{"compound": "Ti₂WHfO₈", "system": "(100) surface slab, ~10 Å slab cut parallel to {100} of the tetragonal parent structure, with Se occupying the outermost O sites", "method": "HSE06", "theoretical bandgap [eV]": 0.00}
{"compound": "PbGe₃O₈", "space_group": "C2/m, monoclinic", "system": "using the SnGe₃O₈ cell parameters", "method": "HSE06@PBE", "theoretical bandgap [eV]": 2.61}
{"compound": "VPbKCl₆", "space_group": "P312, trigonal", "method": "HSE06", "theoretical bandgap [eV]": 2.44}
{"compound": "ScCe₂Cs₃Te₆", "space_group": "C2/m, monoclinic", "method": "HSE06", "theoretical bandgap [eV]": 2.01}
{"compound": "CaSb₂SnO₆", "space_group": "R3, rhombohedral", "system": "strained +0.75% in shear between [11̄00] and [0001]", "method": "HSE06", "remark": "doubtful: the k-points may have missed a band edge, or a crossing of bands", "theoretical bandgap [eV]": 4.35}
{"compound": "Dy4B4O11F2", "space_group": "C2/c", "method": "HSE06", "remark": "4f levels left out", "theoretical bandgap [eV]": 7.29}
{"compound": "NbLuSr₂O₆", "space_group": "P2₁/c, monoclinic", "method": "HSE06", "theoretical bandgap [eV]": 4.88}
{"compound": "CaPtGa6", "space_group": "P4/mmm", "method": "r2SCAN", "theoretical bandgap [eV]": 0.00}
{"compound": "ordered Mg₀.₂₅Hg₀.₂₅Cd₀.₅S", "space_group": "Cm, monoclinic", "method": "r2SCAN", "theoretical bandgap [eV]": 1.19}
{"compound": "orthorhombic GaLaO₃", "system": "structure from r2SCAN relaxation", "experimental value": "band gap 4.4 eV", "method": "an optimally tuned hybrid with spin-orbit coupling", "theoretical bandgap [eV]": 5.97}
{"compound": "UIn₃Sc₂Te₆", "space_group": "C2/m, monoclinic", "method": "r2SCAN+rVV10", "theoretical bandgap [eV]": 0.00}
{"compound": "CsIrV2O8", "space_group": "P-3", "method": "HSE06", "theoretical bandgap [eV]": 0.45}